Calculated properties

* AgBiZrS4 [Imma], at 300 K: DFT-r2SCAN lattice thermal conductivity within one 100 nm grain (a) 1.3 W/(m K), lattice thermal conductivity within one 100 nm grain (b) 1.2 W/(m K), lattice thermal conductivity within one 100 nm grain (c) 1.2 W/(m K)
* delafossite AgO2Sc [R-3m], hole carriers: r²SCAN with spin–orbit coupling Seebeck coefficient at 300 K (doping 1e+18 per cm³) 672 μV/K, Seebeck coefficient at 300 K (doping 1e+19 per cm³) 474 μV/K, Seebeck coefficient at 300 K (doping 1e+20 per cm³) 281 μV/K, Seebeck coefficient at 300 K (doping 1e+21 per cm³) 122 μV/K
* CsNaPtP2 [Cmcm]: r²SCAN+rVV10 electron mass (along c) 0.088 m_e, electron mass (along a) 0.59 m_e, electron mass (along b) 0.92 m_e
* orthorhombic C3Lu2ScY [P2221]: r²SCAN+rVV10 volume 15.6 Å³ per atom
* monoclinic Ga2In8Sn [C2/m]: DFT-r2SCAN nearest neighbours (In–Ga) 2.88 Å, nearest neighbours (In–Sn) 3.23 Å
* tetragonal Ga2LaPt2 [I4/mmm]: DFT-r2SCAN mean Bader charge (La) 1.70 e, mean Bader charge (Pt) -1.35 e, mean Bader charge (Ga) 0.50 e
* monoclinic Ag4Ba3Sr [Pm]: DFT-r2SCAN plasma frequency 2.58 eV, rms Fermi velocity 3.68 ×10⁵ m/s, resistivity times mean free path 28.9 ×10⁻¹⁶ Ω m², lowest plasma frequency 2.34 eV, highest plasma frequency 2.79 eV, resistivity times mean free path along best axis 26.2 ×10⁻¹⁶ Ω m²
* orthorhombic Pt3Rb2S4 [Fmmm], electron carriers: HSE06 with spin–orbit coupling Seebeck coefficient at 300 K (doping 1e+18 per cm³) -588 μV/K, Seebeck coefficient at 300 K (doping 1e+19 per cm³) -392 μV/K, Seebeck coefficient at 300 K (doping 1e+20 per cm³) -210 μV/K, Seebeck coefficient at 300 K (doping 1e+21 per cm³) -79 μV/K
* double perovskite La2MnO6Zn: r²SCAN+U electrons per atom (filled shells, Mn 3d) 4.8, band centre from the valence band top (filled shells, Mn 3d) -3.65 eV, electrons per atom (filled shells, O 2p) 4.9, band centre from the valence band top (filled shells, O 2p) -2.24 eV
* tetragonal Br4CsInK2 [I4/mmm]: PET-MAD-S 1.6+D3(BJ) (machine-learned potential) volume 38.9 Å³ per atom
* cubic CdMg3Se4 [P-43m], electron carriers: HSE06 with spin–orbit coupling highest power factor over relaxation time (300 K) 1.8 ×10¹⁰ W/(m K² s), highest power factor over relaxation time (600 K) 4.9 ×10¹⁰ W/(m K² s), highest power factor over relaxation time (900 K) 8.7 ×10¹⁰ W/(m K² s)
* MgZnO2 [I41/amd]: evGW@r²SCAN theoretical smallest direct gap 5.974 eV [observed: MgZnO2 (alloy, P63mc): band gap = 4.5 eV (film)]
* trigonal O6RhSbSr [P312]: DFT-r2SCAN volume 14.2 Å³ per atom
* gamma-NOTa: DFT (LDA) volume 13.1 Å³ per atom [observed: volume = 13.51 Å³/atom (diffraction)]
* orthorhombic CsF6FeNi [Imma]: r²SCAN+U largest atomic moment 4.07 μB, magnetisation 0.25 T, lead of parallel spins over the best other order -43 meV per magnetic atom
* P-3m1 La2O3(0001) on P63mc ZnS(0001)A [4H polytype]: r²SCAN+rVV10 work of separation 0.944 J/m², shortest distance across 1.99 Å, interface dipole -1.52 eV
* chalcopyrite AgAlSe2: DFT-r2SCAN powder d 10.0 pm/V, largest d with pump and harmonic polarised alike 13.7 pm/V, Miller ratio 0.075 pm/V
* Ni3Al2Si [Cmmm]: DFT-r2SCAN absorption of a small sphere in water (400 to 700 nm) 16 μm²/μm³, absorption of a small sphere in water (700 to 1350 nm) 6.4 μm²/μm³
* CuAuZnGeSe4 [I-4], on the lattice of CuAuZnGeS4: PBEsol+D3(BJ) (remark: doubtful: the gap is so narrow that the bands may be crossed or inverted) theoretical band gap 0.12 eV
* amorphous In83W17 oxide: r²SCAN+rVV10 (remark: a learned potential made the glass) density 7.021 g/cm³, Young's modulus 92.733 GPa, mean coordination of the cations 5.645, mean bond length 2.113 Å, formation energy -1.897 eV/atom
* monoclinic AgCu6Ni [P2/m]: DFT-PBEsol lowest optical phonon at the zone centre (negative if imaginary) 62.08 cm⁻¹
* K2Te [Fm-3m], interstitial Te, in the growth that favours it most: r²SCAN+rVV10 with HSE06 band edges (remark: further charges may be stable) formation energy with Fermi level in mid gap 1.28 eV
* Ca5Bi3F [I4/mcm]: r²SCAN+rVV10 mean phonon frequency (Ca) 156 cm-1, mean phonon frequency (Bi) 72 cm-1, mean phonon frequency (F) 245 cm-1
* In3Ga3As5Sb [Pmm2], Zn substituting for In (next to 4 As), 1 in 6: mBEEF theoretical gap between filled and empty levels 0.000 eV